Calculated properties

With DFT (r2SCAN), we obtain for Ba14 Ca1 N6 Na17 (P1̄) an elastic constant (C11) of 15.6 GPa, an elastic constant (C12) of 6.0 GPa, an elastic constant (C13) of 5.6 GPa, an elastic constant (C22) of 14.2 GPa, an elastic constant (C23) of 5.3 GPa and an elastic constant (C33) of 15.1 GPa.
With r2SCAN+rVV10, we obtain for the 237Np Mössbauer spectrum of Rb3Ac3NpSe8 (R-3m) an isomer shift against NpAl2 (Np) of 1 mm/s.
With DFT (r2SCAN), we obtain for Co3 Ta1 Ti2 (P4/mmm) a plasma frequency of 3.78 eV, a rms Fermi velocity of 3.42 ×10⁵ m/s, a resistivity times mean free path of 14.0 ×10⁻¹⁶ Ω m², a lowest plasma frequency of 3.51 eV, a highest plasma frequency of 3.91 eV and a resistivity times mean free path along best axis of 13.7 ×10⁻¹⁶ Ω m².
Calculations on Ti3TaC3Sb2 (P21/m) with DFT (r2SCAN) yield a shear modulus of 44 GPa and a Young's modulus of 109 GPa.
Calculations on Si on Al's site next to Zn on Al's site in α-Al2O3 (R-3c) with hybrid DFT (HSE06) (remark: some electrons of Si_Al–Zn_Al(-4) may be the host's own; Si_Al–Zn_Al(-4) may not be converged; shallow levels aren't counted) yield a lowest stable charge of -4 e.
Calculations on PbSb2O6-type SrSb₂O₆ with DFT (r2SCAN) yield an electronic permittivity of 3.24, an ionic permittivity of 5.46, a refractive index of 1.80, a birefringence of 0.168, a reflectance below the gap of 0.082 and an electronic polarisability of 13.3 Å³ per formula unit.
With r2SCAN+DMFT at 600 K with a fixed double counting, we obtain for Fe2 Lu1 (P6₃/mmc) a daylight transmittance of a metal's 10 nm film by DMFT of 23 %, a paramagnet's gap in DMFT's optics of 0.0 eV, a weight of the conductivity under 0.5 eV by DMFT, as a share of the bands' of 90 %, an absorption coefficient at 5000 nm by DMFT of 27.7 per μm, a reflectance at 5000 nm by DMFT of 84 % and a solar absorptance of a flat surface by DMFT of 36.5 %.
Calculations on Ag1 Cl1 (P6₃/mmc) with DFT (r2SCAN) (remark: without LO-TO splitting) yield a top optical phonon of 175 cm-1. Measurements on Ag1 Cl1 (Fm-3m) find a highest zone-centre phonon of 119 cm⁻¹ (25 K, far-infrared reflection).
Calculations on the Cd-Mg pair (Cd(Ga)–Mg(Ga)) in zincblende GaP (F4̄3m) with DFT (r2SCAN) yield a binding energy (positive if they attract) (Cd_Ga(-1) + Mg_Ga(-1) → Cd_Ga–Mg_Ga(-2)) of -0.35 eV.
Calculations on Cu1 Lu1 S2 (P3m1) with DFT (r2SCAN) yield an electronic permittivity of 7.68, an ionic permittivity of 6.26, a refractive index of 2.77, a birefringence of 0.046, a reflectance below the gap of 0.221 and an electronic polarisability of 12.8 Å³ per formula unit.
Calculations on Am1 Cl2 S2 (C2/m) with r2SCAN+rVV10 yield a bulk modulus of 17 GPa.
Calculations on Al2 Ga2 P3 Sb1 (Amm2) with GFN1-xTB (tight binding) yield a bulk modulus of 69 GPa.
With DFT (r2SCAN), we obtain for Ag1 Ca1 Mg1 (Cmcm) a colour CIELAB (L*) of 90, a colour CIELAB (a*) of 1, a colour CIELAB (b*) of 2 and a colour CIELAB (C*) of 2.
Calculations on Gd3SbO3 (C2/m) (at 300 K) with DFT (r2SCAN) yield a cubic forces at classical thermal displacements percent of harmonic of 17, a four phonon percent of heat carrying phonons scattering of 12 and a tunnelling percent of conductivity of 9.
With r2SCAN+rVV10, we obtain for Sb3 Se3 Te1 (I4̄3m) a bulk modulus of 32 GPa.
Calculations on Al1 O6 Ti1 V1 (P4₂nm) with DFT (r2SCAN) yield an energy of formation of -2.94 eV/atom.
Calculations on Bi2 Ho6 Rh1 (P6̄2m) with r2SCAN+rVV10 (remark: without LO-TO splitting) yield a top optical phonon of 137 cm-1.
With HSE06+SOC, we obtain for electrons in Ga2GeS (I-42d) a highest power factor over relaxation time (with a coefficient of at least 100 microvolt per K, 300 K) of 1.2 ×10¹⁰ W/(m K² s).
Calculations on C15 ZrMo₂ (Fd3̄m) with WC yield a volume of 17.9 Å³/atom. As measured, it has a volume of 18.36 Å³/atom (diffraction).
With r2SCAN+rVV10 shifted to the HSE06 gap, we obtain for Br6 K1 Nb1 (F4̄3m) a refractive index at long wavelengths of 2.18, an electronic permittivity of 4.75, a refractive index at 589 nm of 2.57, an onset of direct absorption at 1 per μm of 2.27 eV, a theoretical onset above band gap of 0.11 eV and an onset of direct absorption at 10 per μm of 2.65 eV.
With DFT (r2SCAN), we obtain for MgP2 (Pna21) (remark: signs depend on the cell's orientation) a piezoelectric strain coefficient (d15) of -4.2 pC/N, a piezoelectric strain coefficient (d24) of 2.4 pC/N, a piezoelectric strain coefficient (d31) of -1.6 pC/N, a piezoelectric strain coefficient (d32) of 1.0 pC/N and a piezoelectric strain coefficient (d33) of -0.2 pC/N.
With r2SCAN+SOC, we obtain for Co6 Ni1 Rh1 (Amm2) an orbital moments (spins along a, Ni) of 0.040 μB and an orbital moments (spins along c, Ni) of 0.046 μB.
Calculations on Al3 As2 In2 Sb3 (R3m) (-1.5% (0001) biaxial strain) with SevenNet-0 (machine-learned potential) yield an energy relative to the unstrained cell of 3.266 meV/atom and a mean in-plane stress, positive in tension of -1.193 GPa.
With DFT (r2SCAN), we obtain for Cr3Fe2Si2 (R3m) a states at the Fermi level of 0.61 per eV per atom.
With hybrid DFT (HSE06), we obtain for a vacant Mg site (Va(Mg)) in Ag1 Al1 Mg2 Se4 (I4̄2m) (remark: further charges may be stable) a transition level above valence band (+2/0) of 0.47 eV, a transition level below conduction band (+2/0) of 2.44 eV, a transition level above valence band (0/-1) of 0.61 eV, a transition level below conduction band (0/-1) of 2.29 eV, a transition level above valence band (-1/-2) of 1.16 eV and a transition level below conduction band (-1/-2) of 1.75 eV.
With r2SCAN+SOC, we obtain for Ta3AsP6O24 (R3) a valence spin splitting of 0.00 meV, a conduction spin splitting of 0.00 meV and a conduction spin splitting coefficient α of 0.07 eV Å.
With hybrid DFT (HSE06), we obtain for H5 Os1 Pr1 (Cmcm) (remark: 4f levels left out) a theoretical band gap of 2.49 eV.
With DFT (r2SCAN), we obtain for Y2PtGe (P21/m) a plasma frequency of 2.06 eV, a rms Fermi velocity of 4.63 ×10⁵ m/s, a resistivity times mean free path of 57.0 ×10⁻¹⁶ Ω m², a lowest plasma frequency of 0.97 eV, a highest plasma frequency of 2.66 eV and a resistivity times mean free path along best axis of 36.9 ×10⁻¹⁶ Ω m².
Calculations on Al9 Cu4 Ni2 (P3̄m1) (under 5 GPa) with WC yield a density of states within about 0.4 eV of the Fermi level of 0.228 states/eV per atom.
Calculations on a freestanding sheet of Ge1 S1 (P3m1) (N = 3 layers) with hybrid DFT (HSE06) yield a theoretical band gap of 0.89 eV. As measured, Ge1 S1 (Pnma) has a band gap of 1.6 eV (nanostructure, 60 layers, absorption edge).
With SG4, we obtain for Al1 Hf2 Si2 (Immm) an energy of formation of -0.76 eV/atom.
Calculations on F incorporated on the O sublattice (F(O)) in wurtzite BeO with hybrid DFT (HSE06) (remark: shallow levels aren't counted) yield a highest stable charge of 1 e.